{"formula": "Cr6N2AsP", "sg": "I-42m", "xc": "DFT (PBEsol)", "remark": "doubtful", "formation energy referenced to the I4/mcm phases of Cr3NAs and Cr3NP [meV per atom]": -3.563, "VRH Poisson's ratio": 0.262, "longitudinal sound speed in the polycrystalline material [km/s]": 7.613, "vt (polycrystal) [km/s]": 4.321, "Debye temperature from elastic constants [K]": 651.7}
{"formula": "Hf(CN2)2", "sg": "Pbcn", "xc": "r2SCAN meta-GGA", "C11 [GPa]": 253, "C12 [GPa]": 132, "C13 [GPa]": 78.5, "C22 [GPa]": 77.3, "C23 [GPa]": 34.5, "C33 [GPa]": 65.5}
{"formula": "LaPd2Ga3", "sg": "P6/mmm", "xc": "r2SCAN meta-GGA", "Re(ε) at 633 nm": -8.7, "imaginary part of the dielectric function at 633 nm": 15}
{"formula": "HTeO3", "sg": "Pna2_1", "case": "H vacancy defect, site at 0.25 0.39 0.2, multiplicity 4, Wyckoff letter a", "xc": "HSE06 hybrid DFT", "remark": "From another starting structure this defect rearranged the whole cell, so a lower form exists, its energies are upper limits, and its levels may be wrong", "(1+/0) defect level above the top of the valence band [eV]": 0.70, "donor ionization energy (1+/0) [eV]": 3.27, "acceptor ionization energy (0/1−) [eV]": 0.80, "(0/1−) defect level below the bottom of the conduction band [eV]": 3.16}
{"formula": "BaCuBSe3", "sg": "C2/m", "xc": "MACE-MPA-0 (machine-learned potential)", "lowest zone-center optical phonon frequency (negative if imaginary) [1/cm]": 22.29}
{"formula": "Al4P2AsSb", "sg": "Amm2", "case": "-1.5% biaxial strain in the (001) plane", "xc": "N12", "theoretical lowest direct bandgap [eV]": 0.655}
{"formula": "Pt7I8Br6", "sg": "Cmce", "xc": "r2SCAN meta-GGA", "net magnetic moment μ [Bohr magnetons per atom]": 0.00}
{"formula": "Tl(0001)/MgF2(101)", "xc": "r²SCAN+rVV10 with HSE06 band edges", "n-type SBH [eV]": 2.37}
{"formula": "CsK3NaH5", "sg": "Cm", "xc": "DFT (PBEsol)", "remark": "doubtful", "orientationally averaged effective hole mass (harmonic average) [m_e]": 2.261}
{"formula": "Ca2P2O7", "sg": "C2/m", "experiment": "Ca2P2O7 (phase not stated): optical gap = 8.3 eV", "xc": "r²SCAN + spin-orbit coupling", "r2SCAN-calculated gap including spin-orbit effects [eV]": 5.99}
{"formula": "Sc6Ru5Fe", "sg": "C2/m", "case": "Os substitutional on Ru (site 1 of 3), site fraction 1/10", "xc": "BEEF-vdW", "remark": "doubtful: it includes the strain energy of another functional's geometry", "ΔE_sub [eV]": 0.27}
{"formula": "Fe2P2O7", "sg": "C2/m", "xc": "r²SCAN+U", "mh* at 3° from [101] [m_e]": 16}
{"formula": "rhombohedral silver fulminate (AgNCO)", "xc": "r²SCAN+D3(BJ)", "formation energy from the elements [eV per atom]": 0.34}
{"formula": "Rb2ScSi4O10F", "sg": "I4/m", "case": "electrons in the conduction band", "xc": "r²SCAN + spin-orbit coupling", "Seebeck coefficient at 600 K and a carrier concentration of 1e+18 cm⁻³ [uV/K]": -502, "Seebeck coefficient at 600 K and a carrier concentration of 1e+19 cm⁻³ [uV/K]": -307, "Seebeck coefficient at 600 K and a carrier concentration of 1e+20 cm⁻³ [uV/K]": -137, "Seebeck coefficient at 600 K and a carrier concentration of 1e+21 cm⁻³ [uV/K]": -81}
{"formula": "C13H18BrNO2", "sg": "P21", "xc": "r²SCAN+rVV10", "magnitude of the Br quadrupole coupling constant [MHz]": 50.2, "position of the highest-frequency peak in the bromine NQR spectrum [MHz]": 27.4}
{"formula": "ordered Ag3In0.8Al0.2", "sg": "P4/mmm", "xc": "r2SCAN meta-GGA", "(ρλ)_max (worst transport axis) [×10⁻¹⁶ Ω m²]": 11.2}
{"formula": "wurtzite GaP", "sg": "P63mc", "experiment": "GaP (F-43m): volume = 20.24 Å³/atom (diffraction)", "xc": "PET-OMAD-S+D3(BJ) (machine-learned potential)", "volume [Å³/atom]": 19.5}
{"formula": "Rb2Sb4S7", "sg": "P-1", "experiment": "Rb2Sb4S7 (P21/c): volume = 28.39 Å³/atom (diffraction)", "xc": "r²SCAN+rVV10", "volume [Å³/atom]": 30.3}
{"formula": "Re3MoO12", "sg": "Pmmm", "case": "vanadium substitutional on Re (site 1 of 2), site fraction 1/6", "xc": "r2SCAN meta-GGA", "a-axis length [Å]": 3.810, "lattice constant b [Å]": 5.300, "lattice constant c [Å]": 10.60, "average of the 6 shortest interatomic distances from the doping site [Å]": 1.875, "ΔV_atom/V_atom [%]": -0.291}
{"formula": "CsRbPo5", "sg": "Cm", "xc": "r²SCAN+rVV10", "total DOS at the Fermi energy calculated with SOC [per eV per atom]": 0.08}
{"formula": "BaZnW2Te6", "sg": "P-1", "xc": "r2SCAN meta-GGA", "volume [Å³/atom]": 32.0}
{"formula": "Ca2RhIr3Ge4", "sg": "P-4m2", "xc": "r2SCAN meta-GGA", "reflectance (λ = 450 nm) [%]": 49, "reflectance (λ = 550 nm) [%]": 55, "reflectance (λ = 633 nm) [%]": 61, "reflectance (λ = 650 nm) [%]": 62}
{"formula": "CsBa2Cr2H11", "sg": "I4/mmm", "xc": "r2SCAN meta-GGA", "average partial charge on cesium by Bader partitioning [e]": 0.83, "average partial charge on barium by Bader partitioning [e]": 1.49, "average partial charge on chromium by Bader partitioning [e]": 1.28, "average partial charge on hydrogen by Bader partitioning [e]": -0.58}
{"formula": "Sr2Ta5O9", "sg": "P4/mmm", "xc": "r2SCAN meta-GGA", "reflectance (λ = 450 nm) [%]": 30, "reflectance (λ = 550 nm) [%]": 25, "reflectance (λ = 633 nm) [%]": 34, "reflectance (λ = 650 nm) [%]": 35}
{"formula": "ZnGa2Te3Se", "sg": "P1", "case": "holes", "xc": "HSE06 + spin-orbit coupling", "Seebeck coefficient at 300 K and a carrier concentration of 1e+18 cm⁻³ [uV/K]": 390, "Seebeck coefficient at 300 K and a carrier concentration of 1e+19 cm⁻³ [uV/K]": 208, "Seebeck coefficient at 300 K and a carrier concentration of 1e+20 cm⁻³ [uV/K]": 95, "Seebeck coefficient at 300 K and a carrier concentration of 1e+21 cm⁻³ [uV/K]": 38}
{"formula": "F-43m AlP(111)A with a P-3m1 BaMg2Bi2(0001) overlayer", "xc": "r²SCAN+rVV10", "work of separation [J m⁻²]": 1.05, "minimum interfacial distance [Å]": 2.46, "interface dipole barrier [eV]": -0.14}
{"formula": "MgAlBO4", "sg": "Pnma", "case": "at 600 K", "xc": "r2SCAN meta-GGA", "phonon thermal conductivity in the a direction inside one 100 nm grain [W m⁻¹ K⁻¹]": 4.3, "lattice thermal conductivity along the b axis within a single 100 nm grain [W m⁻¹ K⁻¹]": 8.3, "grain-interior phonon thermal conductivity parallel to c at 100 nm grain size [W m⁻¹ K⁻¹]": 8.7}
{"formula": "Ti2MnPt", "sg": "P4/mmm", "xc": "r2SCAN meta-GGA", "electron-phonon resistivity at 300 K [uOhm cm]": 26.0}
{"formula": "Ag2Ru5", "sg": "I4/mmm", "xc": "r2SCAN meta-GGA", "volume [Å³/atom]": 14.6}
{"formula": "Li2BeI4", "sg": "I-4", "xc": "r²SCAN+rVV10", "formation energy from the elements [eV per atom]": -1.04}
{"formula": "MgAl2S4", "sg": "R-3m", "case": "holes", "xc": "r²SCAN + spin-orbit coupling", "Seebeck coefficient at 900 K and a carrier concentration of 1e+18 cm⁻³ [uV/K]": 762, "Seebeck coefficient at 900 K and a carrier concentration of 1e+19 cm⁻³ [uV/K]": 564, "Seebeck coefficient at 900 K and a carrier concentration of 1e+20 cm⁻³ [uV/K]": 366, "Seebeck coefficient at 900 K and a carrier concentration of 1e+21 cm⁻³ [uV/K]": 169}
{"formula": "Fddd TiSi2(001) with an I4_1md NbAs(001) overlayer", "xc": "r²SCAN+rVV10", "minimum interfacial distance [Å]": 2.50}